Calculated properties

According to DFT (r2SCAN), Ta2Cr3Ge [P63/mmc, no. 194] has a total magnetic moment per atom of 0.00 Bohr magnetons per atom. At the r2SCAN + spin-orbit coupling level, electron transport in indium monosulfide (InS) [R3m, no. 160] shows a largest ratio of power factor to scattering time at 600 K with a thermopower of at least 100 μV/K in magnitude of 4.7 ×10¹⁰ W/(m K² s). At the r2SCAN+rVV10 with HSE06 band edges level, the chalcopyrite CuBS2 (101)/cubic MgS (100) interface shows a valence band offset Ev(CuBS2) − Ev(MgS) of 1.24 eV and a conduction band offset Ec(CuBS2) − Ec(MgS) of 0.146 eV. According to r2SCAN shifted to the HSE06 gap, LaB2O4F [Pbca] has a direct absorption onset at α = 1 μm⁻¹ of 7.71 eV, a calculated absorption edge offset above Eg of 0.06 eV, a direct absorption onset at α = 10 μm⁻¹ of 7.85 eV, a direct absorption coefficient at 589 nm of 0.00 per μm and an ideal solar conversion efficiency of a 0.5 micron thick PV cell without phonon-assisted absorption of 0.0 %. At the DFT (r2SCAN) level, CuNbO3 [P21/c, no. 14] shows a powder d_eff of 0.00 pm/V and a max. d_SHG (all polarizations parallel) of 0.00 pm/V. According to DFT (r2SCAN), TaNbMo2B4 [Amm2, no. 38] has a DOS(EF) (with SOC) of 0.38 per eV per atom. According to DFT (r2SCAN), amorphous Ta40Ti36Si24 (remark: a learned potential made the glass) has a Kubo-Greenwood resistivity at 300 K of 202 uOhm cm. At the r2SCAN + spin-orbit coupling level, p-type transport in AgGaGeSe4 [I-4, no. 82] shows a 600 K Seebeck coefficient when doped to 1e+18 carriers per cubic centimeter of 768 μV/K, a 600 K Seebeck coefficient when doped to 1e+19 carriers per cubic centimeter of 570 μV/K, a 600 K Seebeck coefficient when doped to 1e+20 carriers per cubic centimeter of 373 μV/K and a 600 K Seebeck coefficient when doped to 1e+21 carriers per cubic centimeter of 182 μV/K. At the DFT (r2SCAN) level, TaNiPt [Ama2] shows an EFG tensor eigenvalue Vzz for Ta of -5.62 ×10²¹ V/m², a magnitude of CQ(Ta) of 431 MHz, a max. NQR freq. (Ta) of 92.1 MHz, an EFG tensor eigenvalue Vzz for Ni of -2.81 ×10²¹ V/m² and an electric field gradient asymmetry η at the nickel nucleus of 0.07. At the DFT (r2SCAN) level, the Sc5MgCo4 (1 0 0) surface [P4/mmm, no. 123] (terminated by 5 Sc, with MgCo4 beneath) shows a workfunction of 3.35 eV. At the OFR2 level, Nb5Pb [Cmmm, no. 65] (shear strain of +1.2% between the [001] and [100] directions) shows a density of states within about 0.2 eV of the Fermi energy of 0.848 states/eV per atom. At the DFT (r2SCAN) level, Ti2AsN [R3m] shows an interband ε2 averaged over 800–2500 nm of 42. At the r2SCAN+U+rVV10 level, K2TlMnBr6 [P-1, no. 2] shows a separation of the two highest valence bands in the VBM spin channel of 0.03 eV. According to DFT (r2SCAN), TlIn2AlF6 [P-1, no. 2] has an Al–F nearest-neighbor distance of 1.79 angstrom, an In–F nearest-neighbor distance of 2.49 angstrom and a Tl–F nearest-neighbor distance of 2.84 angstrom. According to DFT (r2SCAN), YSc3C2Se2 [P3m1] has a Drude plasma energy ħΩ_p of 0.66 eV, a root-mean-square Fermi velocity of 2.88 ×10⁵ m/s, a product of electrical resistivity ρ and carrier mean free path λ of 342 ×10⁻¹⁶ Ω m², a minimum plasma frequency of 0.54 eV, a max. plasma freq. of 0.72 eV and a product of bulk resistivity and mean free path (ρ0λ) along the optimal axis of 299 ×10⁻¹⁶ Ω m². At the r2SCAN with HSE06's shift level, amorphous As29Se55Te16 (remark: a learned potential made the glass) shows a real part of the refractive index at 1550 nm of 3.160. At the r2SCAN + spin-orbit coupling level, electron transport in BaScF5 [C2/c, no. 15] (remark: The electrons are so heavy that they may hop rather than move in bands, which the calculation assumes) shows a 300 K Seebeck coefficient when doped to 1e+18 carriers per cubic centimeter of -788 μV/K, a 300 K Seebeck coefficient when doped to 1e+19 carriers per cubic centimeter of -590 μV/K, a 300 K Seebeck coefficient when doped to 1e+20 carriers per cubic centimeter of -392 μV/K and a 300 K Seebeck coefficient when doped to 1e+21 carriers per cubic centimeter of -196 μV/K. At the r2SCAN+rVV10 level, Fm-3m YB12(110) on F-43m ScPdSb(110) shows a shortest film–substrate distance of 2.20 angstrom and an interface dipole Δ of -0.507 eV. According to r2SCAN+rVV10 with HSE06 band edges, fluorine incorporated on the oxygen sublattice in C4H2Cl2N4O2 [C2/c, no. 15] (Wyckoff position 8f (0.02, 0.16, 0.08)) has a number of unpaired electrons per defect of charge +1 of 0.00, a number of unpaired electrons per defect of charge 0 of 1 and a number of unpaired electrons per defect of charge -1 of 0.00. At the DFT (r2SCAN) level, SrVAsO6 [P-31c] (remark: has imaginary modes) shows a high-frequency dielectric constant of 4.46, an index of refraction of 2.11, a birefringence Δn of 0.437, a normal-incidence reflectivity from ε∞ of 0.128, an optical polarizability of 14.6 Å³ per formula unit and a largest ωLO among the polar modes of 732 cm⁻¹. According to r2SCAN+rVV10, C6H2O2Br4 [P21/c] has a formation energy relative to the convex hull of 221 meV/atom, an energy of cohesion of 4.64 eV/atom and a ρ of 3.19 g/cm^3. According to r2SCAN+rVV10, Ba2BiPaS6 [C2/m, no. 12] has a formation energy relative to the convex hull of 5 meV/atom, an energy of cohesion of 5.02 eV/atom, a ρ of 5.33 g/cm^3 and a formation energy E_f calculated with spin–orbit coupling (SOC) of -1.753 eV/atom. At the DFT (r2SCAN) level, the (110) surface of Zr3RhN [Cmcm] (12.5 Å film) shows a calculated bandgap energy of 0.00 eV. According to r2SCAN+U, perovskite TmVO3 (at 600 kelvin) has a force from third-order IFCs as % of that from second-order IFCs at classical thermal displacements of 21, a 100 × τ_4ph⁻¹/τ_total⁻¹ for heat-carrying modes of 13 and a coherence contribution to lattice thermal conductivity in percent of 21. According to hybrid DFT (HSE06), YZnAsO [P4/nmm, no. 129] has a calculated minimum direct band gap of 1.81 eV and a calculated E_gap with SO coupling of 1.70 eV. In experiments on it, the band gap is 1.9 eV (optical). According to hybrid DFT (HSE06), Sr8Mn2FeN8 [C2/m] has a calculated bandgap energy of 0.00 eV. At the MS2 level, RuGe3O8 [Immm, no. 71] (constrained to the RuIr3O8 lattice) shows a total magnetic moment per atom of 0.17 Bohr magnetons per atom. At the r2SCAN+rVV10 level, the CsYbS2 (0001) surface [R-3m, no. 166] (terminated by a half layer of Cs, with S beneath) shows an out-of-plane displacement of outer cesium atoms (positive away from the slab centre) of -0.30 angstrom. At the MACE-MPA-0 (machine-learned potential) level, RuNi2Cu3 [Pm, no. 6] shows a ΔEf of 0.10 eV/atom. At the DFT (r2SCAN) level, Na2SrP4O12 [P4/nbm, no. 125] shows a formation energy relative to the convex hull of 0.0 meV/atom, an energy of cohesion of 5.29 eV/atom and a ρ of 3.08 g/cm^3. At the DFT-PBEsol level, Hg2Zn3S4Se [Imm2, no. 44] shows an electron band mass of 0.07 m₀. At the r2SCAN + spin-orbit coupling level, electron transport in Mg5CdS6 [C2/m, no. 12] shows a 300 K Seebeck coefficient when doped to 1e+18 carriers per cubic centimeter of -460 μV/K, a 300 K Seebeck coefficient when doped to 1e+19 carriers per cubic centimeter of -267 μV/K, a 300 K Seebeck coefficient when doped to 1e+20 carriers per cubic centimeter of -103 μV/K and a 300 K Seebeck coefficient when doped to 1e+21 carriers per cubic centimeter of -24 μV/K.